First-principles data

| Crystal | Symmetry | System | Method | Remark | Result | experimental value |
|---|---|---|---|---|---|---|
| Al4BiP3 | I-42m, #121 | - | PBEsol+D3(BJ) | - | calculated min. direct gap 0.856 eV | - |
| AgI6NaSn2 | R3, #146 | - | SCAN+rVV10 | - | calculated min. direct gap 2.039 eV | - |
| C7H5P | Pc, #7 | - | r²SCAN+rVV10 | - | calculated min. direct gap 3.322 eV | - |
| Hg2Mg3SeTe4 | R3m, #160 | +2% biaxial strain in (0001), no Poisson relaxation | HSE06 | - | calculated min. direct gap 1.096 eV; elastic strain energy 7.545 meV/atom; average in-plane stress (σxx + σyy)/2 (tensile > 0) 1.775 GPa | - |
| BaBi2Al2O7 | R32 | +0.75% biaxial strain in the (0001) plane | AM05 | - | calculated min. direct gap 3.206 eV | - |
| AsN5Sc6 | P31m, #157 | +1% biaxial strain in (0001), no Poisson relaxation | mBJ | - | calculated min. direct gap 2.419 eV | - |
| magnesium metagermanate ilmenite(10-11) surface | - | 8.2 Å thin film | HSE06 | - | calculated min. direct gap 4.176 eV | bulk MgGeO3 (Pbca): optical gap = 5.68 eV (polycrystal, 295 K, diffuse reflectance) |
| BiCuSeTe | R-3m, #166 | - | B3LYP | - | calculated min. direct gap 1.344 eV | - |
| rock-salt yttrium(III) nitride | Fm-3m, #225 | under uniaxial strain of +1.5% in the [001] direction | TM | - | calculated min. direct gap 0.603 eV | unstrained YN (Fm-3m): smallest direct gap = 1.45 eV (powder, optical absorption edge) |
| barium zirconium oxide (BaZrO3) | R-3, #148 | - | GGA-PBEsol | doubtful: two programs disagree under PBEsol | calculated min. direct gap 4.394 eV | BaZrO3 (cubic perovskite, Pm-3m): smallest direct gap = 5.3 eV (Γ-Γ) |
| B3N2P | I-4m2, #119 | +0.75% equibiaxial strain in (110) | HSE06 | - | calculated min. direct gap 2.676 eV | - |
| GeSi7 | Cmm2, #35 | - | r²SCAN | - | calculated min. direct gap 0.569 eV | - |
| MgScAlTe4 | I-4 | -1% uniaxial strain along [110] | r²SCANh | - | calculated min. direct gap 2.518 eV | - |
| ZnGeP2 | P-4m2 | - | vdW-DF-cx | doubtful: the gap is so narrow that the bands may be crossed or inverted | calculated min. direct gap 0.315 eV | ZnGeP2 (chalcopyrite, I-42d): smallest direct gap = 2.37 eV (300 K, A transition, pseudodirect material) |
| C4GeSi3 | P-4m2, #115 | +3% [001] uniaxial strain, lateral dimensions fixed | HISS | - | calculated min. direct gap 2.932 eV | - |
| Cs2SiH6 | Fm-3m | - | DD-r²SCANH | - | calculated min. direct gap 5.098 eV | - |